SmScGe (I4/mmm) by r2SCAN => minimum Sc–Ge interatomic distance 2.90 Å, minimum Sm–Ge interatomic distance 3.13 Å
amorphous SrTiO3, F on O's site by HSE06 (remark: this method failed its lab check; a learned potential made the glass) => standard deviation of the thermodynamic transition level ε(+1/0) with respect to the VBM, over sites 0.18 eV
YCu4Al2 (I4/mmm) by GAM => density of states within about 0.2 eV of the Fermi energy 0.375 states/eV per atom
ordered InCl₀.₄Br₀.₆ (No. 12) by PET-MAD-S 1.6 (machine-learned potential) => Debye temperature from elastic wave velocities 108.5 K
lithium aluminum silicide (Li₁₂Al₃Si₄) (No. 220) by r2SCAN => E_f -0.1 eV/atom
yttrium rhodium gallium silicide (Y₂Rh₃GaSi₄) (No. 115) by r2SCAN => per-atom electron population of the occupied Ga(4p) states 2.3, centroid of the occupied Ga 4p PDOS (E_F = 0) -4.49 eV, per-atom electron population of the occupied Si(3p) states 2.8, centroid of the occupied Si 3p PDOS (E_F = 0) -3.76 eV
thallium silver uranium telluride (Tl₃AgU₂Te₆) (No. 12) by r²SCAN+rVV10 => orbital-resolved DOS at E_F for Te 5p (eV⁻¹ per Te atom) 0.052
Cs₂CuBr₄ (cesium tetrabromocuprate) (No. 62) by r²SCAN+rVV10 => energy offset ΔE to the next same-spin valence band 0.00 eV
Cs₄Cd₂SeS₃ (No. 8) by PBEsol => static dielectric constant 10
oP10-chromium tetraboride by r2SCAN => ω_p,mid/ω_p,max (principal values) 0.81, solar absorption efficiency of a flat surface 53 %, light transmittance τ_v of a layer of thickness 10 nm under daylight illumination 26 %, plasmonic figure of merit −ε′/ε″ at 350 nm 0.00, reflectivity R(λ = 350 nm) 43 %, polarization contrast in reflectance at 350 nm 18 points
sodium dysprosium chloride (Na₃DyCl₆) (No. 14), Na self-interstitial by r²SCAN+rVV10 with HSE06 band edges (remark: further charges may be stable) => no. of unpaired electrons for defect charge +1 0.00, no. of unpaired electrons for defect charge 0 1
Ba₂ZnTe₂F₂ (No. 115) by r²SCAN+rVV10 shifted to the HSE06 gap => refractive index n (λ → ∞) 2.32, high-frequency dielectric constant ε_∞ 5.39, real part of the complex refractive index at 589 nm 2.49, birefringence in the long-wavelength limit 0.115, birefringence at 589 nm 0.165, direct absorption edge (α = 1 μm⁻¹) 2.68 eV
Ge2TeSe (R3m) by r²SCAN+rVV10 => calculated minimum direct band gap with spin-orbit coupling 1.09 eV
P21/c MoO2(10-1) on Cmce BaSiN2(010) by r²SCAN+rVV10 => shortest interfacial contact distance 2.79 Å, interface dipole potential 4.22 eV
barium zinc oxide (BaZn₂O₃) (No. 71), Zn-site Al, defect formation energy minimized over growth conditions by r²SCAN with HSE06 band edges (remark: further charges may be stable) => formation energy at the VBM for charge state +1 -1.83 eV, formation energy at the VBM for charge state 0 1.31 eV
Cu₂GaAlS₃Se (No. 1), cell parameters taken from Cu₂InAlS₃Se by PBEsol0+SOC => calculated energy gap 2.8 eV
barium osmium silicide (BaOsSi) (No. 129) by r2SCAN => G-modulus 17 GPa, modulus of elasticity in tension 42 GPa
C₇H₉AuCl₂N (No. 12) by r²SCAN+rVV10 => energy above hull (E_hull) 175 meV/atom, energy of cohesion 4.48 eV/atom, ρ 2.86 g/cc, formation energy with SOC -0.166 eV/atom
cesium magnesium sulfide (Cs₂Mg₃S₄) (No. 72) by r²SCAN+rVV10 => per-atom electron population of the occupied Cs(5p) states 6.0, mean energy of the filled cesium 5p states measured from the valence band edge -7.36 eV, per-atom electron population of the occupied S(3p) states 5.4, mean energy of the filled sulfur 3p states measured from the valence band edge -1.06 eV
rhombohedral chromium triiodide by r²SCAN+U+rVV10 => calculated energy gap 1.2 eV; vs lab value: CrI3 (R-3): optical gap 1.51 eV (film, 2 layers, 10 K, transmission absorption spectroscopy)
Mg-Pd-Zn compound Mg₃PdZn (No. 12) by r2SCAN => Drude plasma frequency 6.74 eV, root-mean-square Fermi velocity 10.6 ×10⁵ m/s, resistivity–mean free path product (ρλ) 11.8 ×10⁻¹⁶ Ω m², lowest free-carrier plasma energy 6.47 eV, maximum plasma frequency 7.08 eV, ρλ along the most favorable axis 10.6 ×10⁻¹⁶ Ω m²
CuAu3Al (C2/m) by r2SCAN => per-atom electron population of the occupied Cu(3d) states 9.8, centroid of the occupied Cu 3d PDOS (E_F = 0) -2.77 eV, per-atom electron population of the occupied Au(5d) states 9.7, centroid of the occupied Au 5d PDOS (E_F = 0) -5.04 eV, per-atom electron population of the occupied Al(3p) states 2.5, centroid of the occupied Al 3p PDOS (E_F = 0) -4.36 eV
europium vanadium oxide (Eu₃VO₆) (No. 36) by r2SCAN => resistivity × MFP, worst axis 346 ×10⁻¹⁶ Ω m², spin polarisation of the current 100 %
cesium thallium telluride (Cs₃TlTe₄) (No. 71) by r²SCAN+rVV10 => CBM effective mass 0.36 m0